DFT results

At the r2SCAN level, Ni2ScP2 [P-3m1] shows a lowest zone-center optical phonon frequency (negative if imaginary) of 144.6 1/cm, a mean linear thermal expansivity at 300 K of 10.56 ×10⁻⁶ K⁻¹, a thermodynamic Grüneisen parameter γ_th at 300 K of 1.713, a C_P(T = 300 K) of 114.10 J/(mol K) and a standard entropy at 298.15 K of 127.20 J/(mol K).
At the r²SCAN+rVV10 level, Eu3As2S8 [R-3c] shows a vibrational entropy S_vib at T = 50 K of 70 J/(mol K), a vibrational entropy S_vib at T = 100 K of 176 J/(mol K), a vibrational entropy S_vib at T = 200 K of 339 J/(mol K), a vibrational entropy S_vib at T = 298 K of 454 J/(mol K), a vibrational entropy S_vib at T = 600 K of 670 J/(mol K) and a vibrational entropy S_vib at T = 1000 K of 833 J/(mol K).
At the r2SCAN level, InCuS2 [Pna21] shows a C_V at 50 K of 30.8 J/(mol K), a C_V at 100 K of 57.2 J/(mol K), a C_V at 200 K of 83.2 J/(mol K), a C_V at 298 K of 91.6 J/(mol K), a C_V at 600 K of 97.6 J/(mol K) and a C_V at 1000 K of 98.8 J/(mol K).
According to r2SCAN, Ir2RhMgB [P4/mmm] has an energy above hull (E_hull) of 85 meV atom⁻¹, an E_coh of 5.87 eV per atom, a DOS at the Fermi level of 0.40 per eV per atom, a Sommerfeld constant without mass enhancement of 4.70 mJ/(mol K²), a calculated density of 12.76 g/cm^3 and an energy of formation including the spin-orbit interaction of -0.333 eV per atom.
At the PBEsol+DMFT level, SnNi3 [I4/mmm] shows a Sommerfeld constant of 7.296 mJ/(mol K²). In experiments on SnNi3 (P63/mmc), the Sommerfeld coefficient is 9 mJ/(mol K²) (from the heat capacity, on a polycrystal).
According to r²SCAN+rVV10, AgYbRaSe3 [Cmcm] has an E_coh of 4.18 eV per atom, a DOS at the Fermi level of 0.46 per eV per atom, a Sommerfeld constant without mass enhancement of 6.48 mJ/(mol K²), a calculated density of 7.54 g/cm^3 and an energy of formation including the spin-orbit interaction of -1.658 eV per atom.
According to PBEsol+DMFT, Hf3Nb2C3N2 [I4/mmm] has a Sommerfeld constant of 8.02 mJ/(mol K²).
At the r²SCAN+rVV10, harmonic, at constant volume level, ZnCO3·5H2O [P-1] shows a lattice specific heat at 298 K in the harmonic approximation (r2SCAN) of 238 J/(mol K).
According to r2SCAN, PtPdHf [P-3m1] has an energy above hull (E_hull) of 69 meV atom⁻¹, an E_coh of 6.37 eV per atom, a DOS at the Fermi level of 0.51 per eV per atom, a Sommerfeld constant without mass enhancement of 3.63 mJ/(mol K²), a calculated density of 15.59 g/cm^3 and an energy of formation including the spin-orbit interaction of -0.978 eV per atom.
At the PBEsol+DMFT level, Ni4Au3Al [Fmmm] shows a Sommerfeld constant of 8.512 mJ/(mol K²).
At the PET-OMAD-S (machine-learned potential) level, Sc2PAs [R-3m] shows a standard entropy at 298.15 K of 107.32 J/(mol K).
At the PBEsol+DMFT level, a (10-10)-oriented surface of RuTi5 [P63/mmc] (4.7 Å film) shows a Sommerfeld constant of 35.826 mJ/(mol K²).
At the r2SCAN level, MnNi2 [Pnma] shows an energy above hull (E_hull) of 56 meV atom⁻¹, an E_coh of 4.35 eV per atom, a DOS at the Fermi level of 0.56 per eV per atom, a Sommerfeld constant without mass enhancement of 3.99 mJ/(mol K²) and a calculated density of 8.23 g/cm^3.
At the r2SCAN level, NbInO4 [Pnc2] shows a vibrational entropy S_vib at T = 50 K of 6.0 J/(mol K), a vibrational entropy S_vib at T = 100 K of 25.8 J/(mol K), a vibrational entropy S_vib at T = 200 K of 72.6 J/(mol K), a vibrational entropy S_vib at T = 298 K of 113.4 J/(mol K), a vibrational entropy S_vib at T = 600 K of 202.8 J/(mol K) and a vibrational entropy S_vib at T = 1000 K of 275.4 J/(mol K).
According to r2SCAN, CdAlSbS [R3m] has a standard entropy at 298.15 K of 136.16 J/(mol K).
At the r2SCAN level, Y3C5 [P4/mmm] shows an energy above hull (E_hull) of 93 meV atom⁻¹, an E_coh of 6.67 eV per atom, a DOS at the Fermi level of 0.19 per eV per atom, a Sommerfeld constant without mass enhancement of 3.52 mJ/(mol K²) and a calculated density of 4.53 g/cm^3.
According to r2SCAN, GdRu4Sn6 [I-42m] has an energy above hull (E_hull) of 0.0 meV atom⁻¹, an E_coh of 4.76 eV per atom, a DOS at the Fermi level of 0.58 per eV per atom, a Sommerfeld constant without mass enhancement of 15.0 mJ/(mol K²), a calculated density of 9.13 g/cm^3 and an energy of formation including the spin-orbit interaction of -0.325 eV per atom.
According to r2SCAN, Tl3Ca7N2 [Cmmm] has an energy above hull (E_hull) of 7 meV atom⁻¹, an E_coh of 3.29 eV per atom, a DOS at the Fermi level of 0.42 per eV per atom, a Sommerfeld constant without mass enhancement of 11.9 mJ/(mol K²), a calculated density of 5.21 g/cm^3 and an energy of formation including the spin-orbit interaction of -0.792 eV per atom.
According to r2SCAN, Pd9Nb2Zr [I4/mmm] has an energy above hull (E_hull) of 17 meV atom⁻¹, an E_coh of 5.18 eV per atom, a DOS at the Fermi level of 0.36 per eV per atom, a Sommerfeld constant without mass enhancement of 10.2 mJ/(mol K²) and a calculated density of 10.99 g/cm^3.
At the r²SCAN+rVV10 level, Cs3Ag2PuBr9 [P-3m1] shows an energy above hull (E_hull) of 15 meV atom⁻¹, an E_coh of 3.23 eV per atom, a DOS at the Fermi level of 0.31 per eV per atom, a Sommerfeld constant without mass enhancement of 11.1 mJ/(mol K²), a calculated density of 5.08 g/cm^3 and an energy of formation including the spin-orbit interaction of -1.518 eV per atom.
According to r2SCAN, Cu8BaAs4 [I4/m] has an energy above hull (E_hull) of 0.0 meV atom⁻¹, an E_coh of 3.71 eV per atom, a DOS at the Fermi level of 0.29 per eV per atom, a Sommerfeld constant without mass enhancement of 9.0 mJ/(mol K²) and a calculated density of 7.33 g/cm^3.
According to r2SCAN, AlGa6Sr12 [Im-3] has an energy above hull (E_hull) of 89 meV atom⁻¹, an E_coh of 2.48 eV per atom, a DOS at the Fermi level of 0.96 per eV per atom, a Sommerfeld constant without mass enhancement of 42.9 mJ/(mol K²) and a calculated density of 3.54 g/cm^3.
At the r2SCAN level, Ag4AsSe5 [I4] shows an energy above hull (E_hull) of 51 meV atom⁻¹, an E_coh of 2.78 eV per atom, a DOS at the Fermi level of 0.53 per eV per atom, a Sommerfeld constant without mass enhancement of 12.5 mJ/(mol K²) and a calculated density of 7.15 g/cm^3.
According to PBEsol+DMFT, L21 SnCo2Sc has a Sommerfeld constant of 33.880 mJ/(mol K²).
According to r2SCAN, Sn4PdNi3Sr2 [P-4m2] has an energy above hull (E_hull) of 26 meV atom⁻¹, an E_coh of 3.95 eV per atom, a DOS at the Fermi level of 0.55 per eV per atom, a Sommerfeld constant without mass enhancement of 12.9 mJ/(mol K²), a calculated density of 7.26 g/cm^3 and an energy of formation including the spin-orbit interaction of -0.482 eV per atom.
According to r2SCAN, Ca2Sb2O7 [Fd-3m] has a vibrational entropy S_vib at T = 50 K of 7 J/(mol K), a vibrational entropy S_vib at T = 100 K of 38 J/(mol K), a vibrational entropy S_vib at T = 200 K of 121 J/(mol K), a vibrational entropy S_vib at T = 298 K of 195 J/(mol K), a vibrational entropy S_vib at T = 600 K of 358 J/(mol K) and a vibrational entropy S_vib at T = 1000 K of 491 J/(mol K).
At the PET-OMAD-S (machine-learned potential) level, NbZrBa2O6 [Fm-3m] shows a lowest zone-center optical phonon frequency (negative if imaginary) of 102.0 1/cm, a mean linear thermal expansivity at 300 K of 9.065 ×10⁻⁶ K⁻¹, a thermodynamic Grüneisen parameter γ_th at 300 K of 1.847, a C_P(T = 300 K) of 211.1 J/(mol K) and a standard entropy at 298.15 K of 238.1 J/(mol K).
According to r2SCAN, γ-MoC [P-6m2] has a λ_e-ph of 0.18, a proportion of the total e-ph coupling strength λ carried by the three lowest-lying branches of 50 %, a superconducting transition temperature of 0.00 K, a T_c^aniso of 0.00 K, an electronic heat capacity coefficient renormalised by electron-phonon coupling of 1.1 mJ/(K² mol of formula units) and an electronic density of states N(E_F) for both spin directions of 0.19 per eV per atom. Experiment gives MoC (cubic, Fm-3m) a superconducting temperature of 14.3 K. Experiment gives MoC (phase not stated) an electron–phonon coupling constant of 0.67 and a Sommerfeld coefficient of 4.4 mJ/(mol K²) (nearly stoichiometric, composition closest to 1:1).
At the r2SCAN level, Au3Nd10As8O10 [I4/m] (remark: 4f levels left out) shows an energy above hull (E_hull) of 0.0 meV atom⁻¹, a DOS at the Fermi level of 0.05 per eV per atom, a Sommerfeld constant without mass enhancement of 3.7 mJ/(mol K²), a calculated density of 7.42 g/cm^3 and an energy of formation including the spin-orbit interaction of -2.388 eV per atom.
According to r²SCAN+rVV10, V2HfSe6 [C2/m] has an energy above hull (E_hull) of 50 meV atom⁻¹, an E_coh of 4.68 eV per atom, a DOS at the Fermi level of 0.27 per eV per atom, a Sommerfeld constant without mass enhancement of 5.85 mJ/(mol K²), a calculated density of 6.15 g/cm^3 and an energy of formation including the spin-orbit interaction of -1.041 eV per atom.
According to r2SCAN, V5GaB2 [I4/mcm] has an energy above hull (E_hull) of 46 meV atom⁻¹, an E_coh of 5.38 eV per atom, a DOS at the Fermi level of 0.48 per eV per atom, a Sommerfeld constant without mass enhancement of 9.04 mJ/(mol K²) and a calculated density of 6.29 g/cm^3.
According to PBEsol+DMFT, FeTaTi2 [I4/mmm] has a Sommerfeld constant of 17.600 mJ/(mol K²).